Calculated properties

Y3Au2Zn in P4/mmm / r²SCAN / ΔHf: -0.76 eV atom⁻¹
MgHg₂Zn₂Te₅ in R3m / PET-OMAD-S (machine-learned potential) / ΔHf: -0.36 eV atom⁻¹
TaWNb₂Si₄P₄ in I4mm / r²SCAN / ΔHf: -0.58 eV atom⁻¹
1T-titanium(IV) selenide / vdW-DF3-opt2 / ΔHf: -1.15 eV atom⁻¹
W2RuIr9 in P4/mmm / r²SCAN / ΔHf: -0.20 eV atom⁻¹
BaSr₅Ca₆ in C2/m / r²SCAN / ΔHf: 0.02 eV atom⁻¹
Y₂PtSe₄ in Pbam / r2SCAN+rVV10 / ΔHf: -1.63 eV atom⁻¹
zinc molybdenum oxide in P2/c / optB86b-vdW / ΔHf: -2.01 eV atom⁻¹ [experiment: ZnMoO4 (P-1): formation enthalpy = -1139.7 kJ/mol, or -1.9687 eV/atom]
carbon dioxide in Pnma, relaxed from Pnma / SCAN (remark: doubtful: it includes the strain energy of another functional's geometry) / ΔHf: -1.35 eV atom⁻¹
CrNi₆Rh₂ in C2/m / r²SCAN / ΔHf: 0.00 eV atom⁻¹
C15 CaAl₂ / RPBE / ΔHf: -0.31 eV atom⁻¹ [experiment: formation enthalpy = -100 kJ/mol]
MnRh2Pd6 in C2/m / r²SCAN (remark: not the ground state) / ΔHf: -0.10 eV atom⁻¹
K2PbS2O8 in R-3m / r2SCAN+rVV10 / ΔHf: -1.93 eV atom⁻¹
La₂Mg₁₆Sn in R3m / r²SCAN / ΔHf: -0.13 eV atom⁻¹
HfZr₃N₂ in P3̄m1 / r²SCAN / ΔHf: -1.35 eV atom⁻¹
CuNbF₆ in P4₂/mcm / r2SCAN+rVV10 / ΔHf: -2.81 eV atom⁻¹
Li₄HgAs₂ in R3̄m / r²SCAN / ΔHf: -0.63 eV atom⁻¹
ScZrN in P6̄m2 / HSE / ΔHf: -1.33 eV atom⁻¹
CsBe₂F₅ in C2 / r²SCAN / ΔHf: -3.44 eV atom⁻¹
Cs₂Na₂Mg₄SbAs₃ in I4mm / GGA-PBEsol / ΔHf: -0.61 eV atom⁻¹
In₂GaP₃ in P3m1 / HSE / ΔHf: -0.35 eV atom⁻¹
Ti₃Mo₂Rh in P4/mmm / PET-OMAD-S (machine-learned potential) / ΔHf: -0.37 eV atom⁻¹
YSeCl in Pmmn / MS2 (remark: doubtful: it includes the strain energy of another functional's geometry) / ΔHf: -2.24 eV atom⁻¹
Sc₁₂Ni₅In in Immm / r²SCAN / ΔHf: -0.37 eV atom⁻¹
Au₂InGa₂ in P6₃/mmc / r²SCAN / ΔHf: -0.26 eV atom⁻¹
Ca₃RhN₃ in P6₃/m / r²SCAN / ΔHf: -0.74 eV atom⁻¹
Cs4Br2IClF4 in Amm2 / DFT-LDA / ΔHf: -2.24 eV atom⁻¹
SrCaCuF₆ in P3̄1c / r²SCAN / ΔHf: -3.35 eV atom⁻¹
C₁₄H₁₀CuN₄O₆S₂ in P1̄ / r2SCAN+rVV10 / ΔHf: -0.28 eV atom⁻¹
Pd₅IrTe₁₂ in C2/m / r2SCAN+rVV10 / ΔHf: -0.32 eV atom⁻¹
Ag₂Zn₂In₂Te₃Se₃ in P1 / DFT-LDA (remark: doubtful: it includes the strain energy of another functional's geometry) / ΔHf: -0.32 eV atom⁻¹
perovskite potassium metatantalate / BEEF-vdW / ΔHf: -2.68 eV atom⁻¹ [experiment: formation enthalpy = -1408 kJ/mol (perovskite, powder, calorimetry)]